Simulation summary

r²SCAN predicts that SrFeSn3 (I4mm) has a log moment slope with log volume of 1.34 and a hydrostatic bulk modulus of 49.9 GPa.
r2SCAN+DMFT at 600 K with a fixed double counting, paramagnetic gives Co6SiTa6 (#8) a paramagnet's gap by DMFT of 0.0 eV, a mass enhancement by DMFT of 1.20, an electronic heat capacity coefficient γ by DMFT, per formula unit of 36.4 mJ/(mol K²), a largest instantaneous local moment along one axis by DMFT of 1.45 μB and a paramagnet's largest lasting local moment along one axis by DMFT of 0.20 μB.
r2SCAN+rVV10 gives a-(Hf0.51Ti0.35Zr0.14)O2 (remark: a learned potential made the glass; this method failed its lab check; its conductivities tend to be low) a Allen-Feldman thermal conductivity (100 K) of 0.409 W/(m K), a Allen-Feldman thermal conductivity (150 K) of 0.587 W/(m K), a Allen-Feldman thermal conductivity (200 K) of 0.724 W/(m K), a Allen-Feldman thermal conductivity (250 K) of 0.825 W/(m K), a Allen-Feldman thermal conductivity (400 K) of 0.991 W/(m K) and a Allen-Feldman thermal conductivity (500 K) of 1.04 W/(m K).
r²SCAN predicts that Au2Ga2HfZr (#187) has a colour CIELAB (L*) of 79, a colour CIELAB (a*) of -1, a colour CIELAB (b*) of 1 and a colour CIELAB (C*) of 2.
r²SCAN predicts that chalcopyrite CuInS2 (#122) has a formation energy of -0.64 eV per atom. Measurements on CuInS2 (I-42d) find a formation enthalpy of -222 kJ/mol (from 902 to 1,110 K, by Knudsen-cell mass spectrometry).
r2SCAN with HSE06 band edges predicts that the S_N defect in cubic Mg3N2 (site 8a at 0 0 0, in the growth that favours it most) (remark: further charges may be stable) has a formation energy with Fermi level at valence band top (charge +1) of -1.21 eV and a formation energy with Fermi level at valence band top (charge 0) of 1.51 eV.
r²SCAN gives Co6Dy3Sn5 (#71) (remark: metallic, and in good metals electrons carry most of the heat) a bulk over shear modulus of 1.82, a longitudinal sound speed of 4.39 km/s, a transverse sound speed of 2.47 km/s, a mean sound speed of 2.75 km/s, a Debye temperature of 310 K and a minimum lattice thermal conductivity of 0.74 W/(m K).
r²SCAN predicts that IrPt2V3 (#123) has a bulk modulus of 236 GPa.